Calculated properties

crystal & space group & system & experimental value & functional & remark & result \\
\hline
orthorhombic CaSnO$_3$(001) on top of orthorhombic YFeO$_3$(001) & - & - & - & r2SCAN+rVV10 with HSE06 band edges & - & valence band offset of the film with respect to the substrate -1.25 eV; conduction band offset of the film with respect to the substrate -0.675 eV \\
cubic double perovskite strontium aluminum tantalate & - & - & - & r2SCAN with spin–orbit coupling & - & valence-band Δ$_{SO}$ 0.018 eV; SOC-induced valence-band spin splitting 0.00 meV; valence-band spin-splitting coefficient α 0.00 eV Å; CB split-off energy 0.35 eV; conduction band spin-splitting energy 0.00 meV \\
SrMg$_2$InGe & I4mm & - & - & r2SCAN & - & lattice constant a 4.574 Å; lattice parameter c 12.15 Å; density ρ 4.228 g/cm^3; mean nearest-neighbour distance 2.888 Å \\
LiBC$_4$P$_4$ & P$\bar{4}$3m & - & - & r2SCAN & - & CBM effective mass 8.22 m₀ \\
Ba$_4$AgIn & P4/mmm & - & - & r2SCAN & - & N(E$_F$) 0.76 per eV per atom \\
UO2Br2 & Pnma & - & - & r2SCAN & - & zz component of the U electric-field-gradient tensor in its principal axis system 57.6 ×10²¹ V/m²; EFG asymmetry (U) 0.09; zz component of the Br electric-field-gradient tensor in its principal axis system -17.0 ×10²¹ V/m²; EFG asymmetry (Br) 0.67; size of the Br NMR quadrupolar coupling C$_Q$ 127 MHz; highest nuclear quadrupole resonance frequency of bromine 68.0 MHz \\
CuMnCl6 & C2/m & - & - & r2SCAN+U+rVV10 & - & energy above the hull (EAH) 70 meV atom⁻¹; density ρ 2.96 g/cm^3 \\
Ca$_2$LaTaO$_6$ & P$\bar{1}$ & (112)-oriented surface & - & r2SCAN & - & surface energy γ 1.16 J/m2 \\
Pd$_7$SnSb$_2$As$_2$ & I4/mmm & - & - & HSE06 & - & computed SOC-corrected band gap 0.00 eV \\
non-crystalline Al$_{0.72}$Zr$_{0.28}$O$_{1.64}$ & - & - & - & r2SCAN+rVV10 & a learned potential made the glass; this method failed its lab check; its conductivities tend to be low & Allen–Feldman thermal conductivity κ$_{AF}$ at 300 K 1.22 W m-1 K-1; thermal diffusivity (300 K) 0.495 mm²/s \\
Rb$_2$KVF$_6$ & C2/m & - & - & r2SCAN+U & - & d$_{NN}$(V–F) 1.94 Å; d$_{NN}$(K–F) 2.53 Å; d$_{NN}$(Rb–F) 2.85 Å \\
RbZnBP$_2$O$_8$ & P$\bar{1}$ & - & - & r2SCAN & - & number of electrons in occupied 4p states per Rb atom 6.0; Rb 4p-band center vs. VBM (occupied states) -8.22 eV; number of electrons in occupied 3d states per Zn atom 9.9; Zn 3d-band center vs. VBM (occupied states) -3.50 eV; number of electrons in occupied 2p states per B atom 1.1; B 2p-band center vs. VBM (occupied states) -6.73 eV \\
SrTiSb$_2$ & R$\bar{3}$m & - & - & r2SCAN+rVV10 & - & d$_{NN}$(Ti–Sb) 2.83 Å; d$_{NN}$(Sr–Sb) 3.28 Å \\
MgZrZn4 & P6/mmm & - & - & r2SCAN & - & reflectivity at 450 nm 46 %; reflectivity at 550 nm 52 %; reflectivity at 633 nm 48 %; reflectivity at 650 nm 47 % \\
MgHg$_2$S$_3$ & Imm2 & mercury on the magnesium site, in the growth limit that most favours this defect & - & r2SCAN+rVV10 with HSE06 band edges & further charges may be stable & formation energy (charge +2, Fermi level at VBM) -0.16 eV; formation energy (charge 0, Fermi level at VBM) 0.01 eV \\
zirconium dialuminide (ZrAl$_2$) & P6$_2$22 & - & - & MS-B86bl & - & average volume per atom 19.3 Å³/atom \\
Mn$_3$Cu$_3$Ge$_2$ & P$\bar{6}$m2 & - & - & r2SCAN & - & net magnetization 0.00 μ_B/atom \\
AuBrTe2 & Cm & - & - & r2SCAN+rVV10 & - & ρ × λ (worst axis) 923 ×10⁻¹⁶ Ω m² \\
C$_{20}$H$_{20}$S$_4$Sn & I$\bar{4}$ & - & volume 11.41 Å³/atom (100 K, diffraction) & r2SCAN+rVV10 & - & average volume per atom 11.0 Å³/atom \\
FrHBrCl & Pm & - & - & r2SCAN+rVV10 & - & electron density-of-states effective mass 0.43 m₀; 300 K effective density of conduction-band states N$_C$ 7.1e+18 cm^-3; energy distance from the lowest conduction band to the next 0.87 eV; hole effective mass m$_h$* 2.7 m₀; density of states effective mass of holes 14 m₀; valence band effective density of states N$_v$ at 300 K 1.3e+21 cm^-3 \\
Rh2FeSn & I4/mmm & - & - & revPBE+D3 & - & formation enthalpy -0.34 eV/atom \\
Cs$_2$HgTeBr$_6$ & Fm$\bar{3}$m & - & - & r2SCAN+rVV10 & - & DOS(E$_F$) (with SOC) 0.03 per eV per atom \\
BaPd$_3$Sn & Imma & - & - & r2SCAN & - & number of electrons in occupied 5p states per Sn atom 2.9; occupied Sn 5p band centre relative to E$_F$ -2.88 eV \\
YZrAu & P2$_1$/m & - & - & r2SCAN & - & number of electrons in occupied 4d states per Y atom 2.1; occupied Y 4d band centre relative to E$_F$ -2.01 eV; number of electrons in occupied 4d states per Zr atom 3.2; occupied Zr 4d band centre relative to E$_F$ -1.50 eV; number of electrons in occupied 5d states per Au atom 9.5; occupied Au 5d band centre relative to E$_F$ -5.34 eV \\
Ba2LaO3 & Immm & - & - & r2SCAN & - & K$_0$ 88 GPa \\
cubic LaNi$_2$(111) deposited on orthorhombic SrSn(010) & - & - & - & r2SCAN+rVV10 & - & ideal work of separation 1.23 J/m2; shortest distance across the interface 2.73 Å \\
Hf$_2$Fe$_3$Co & R$\bar{3}$m & - & - & r2SCAN & - & DOS(E$_F$) (with SOC) 0.56 per eV per atom; spin-orbit-corrected cohesive energy E$_{coh}$ 5.35 eV/atom \\
sulfur trioxide (SO$_3$) & P2$_1$/c & (001) in-plane biaxial strain of +2% & - & r2SCAN+D3(BJ) & - & d$_{max}$ from O to its first coordination shell 1.632 Å; strain component in the direction normal to (001) -1.020 % \\
BaMg2P2 & P-3m1 & Mg vacancy, in the growth that favours it most & - & r2SCAN+rVV10 with HSE06 band edges & - & defect formation energy E^f for a mid-gap Fermi level 2.23 eV \\
Ge2NdPd2 & I4/mmm & - & - & r2SCAN & - & elastic constant C$_{11}$ 183 GPa; elastic constant C$_{12}$ 63.7 GPa; elastic constant C$_{13}$ 101 GPa; elastic constant C$_{33}$ 180 GPa; elastic constant C$_{44}$ 53.9 GPa; elastic constant C$_{66}$ 33.2 GPa \\
Nb$_2$RuIr & P4/mmm & - & - & r2SCAN & - & absorption cross section per unit volume of a small sphere in water from 400 to 700 nm 7.8 μm²/μm³; absorption cross section per unit volume of a small sphere in water from 700 to 1350 nm 5.8 μm²/μm³ \\
Cu$_2$Ga$_2$Se$_3$S & C2 & - & - & r2SCAN & - & rigidity modulus 33.8 GPa; E-modulus 88.0 GPa; Poisson ratio (ν) 0.30; density ρ 5.30 g/cm^3; K 73.3 GPa; A$_U$ 0.79 \\